Simulation summary

We ran HISS on LiAlO2 (lithium aluminium oxide) (space group I-42d) (remark: without LO-TO splitting) and found that its top zone-centre optical mode is 790 cm⁻¹.

We ran r2SCAN+D4 on As1 Bi1 O3 (space group P-1) (remark: without LO-TO splitting) and found that its top zone-centre optical mode is 745 cm⁻¹.

When Al1 Ir1 Rh1 Ta1 (space group Pmmm) is calculated with r2SCAN (remark: without LO-TO splitting), the top zone-centre optical mode is 317 cm⁻¹.

When PoO2 (polonium(IV) oxide) (space group Fm-3m) is calculated with SOGGA (remark: without LO-TO splitting), the top zone-centre optical mode is 458 cm⁻¹.

When ZnS (space group R3m) (on the lattice of ZnSe) is calculated with PBEsol (remark: without LO-TO splitting), the top zone-centre optical mode is 282 cm⁻¹. Experimentally, unstrained ZnS (F-43m) has a highest zone-centre phonon of 277.5 cm⁻¹ (16 K, Raman scattering).

When BaIrF6 (barium hexafluoroiridate(IV)) (space group R-3m) (+1.5% biaxial strain in the (11-20) plane, other dimensions held) is calculated with r2SCAN (remark: doubtful: the cells may be in different spin or electronic states, so their differences needn't come from the stated change; without LO-TO splitting), the top zone-centre optical mode is 616 cm⁻¹.

We ran PET-OMat-S (machine-learned potential) on In2Ga3N5 (space group Imm2) (remark: without LO-TO splitting) and found that its top zone-centre optical mode is 634 cm⁻¹.

When Co2 Si2 Ta1 Ti1 (space group Amm2) (-3.6% biaxial strain in the (010) plane) is calculated with PET-OMat-S (machine-learned potential) (remark: without LO-TO splitting), the top zone-centre optical mode is 416 cm⁻¹.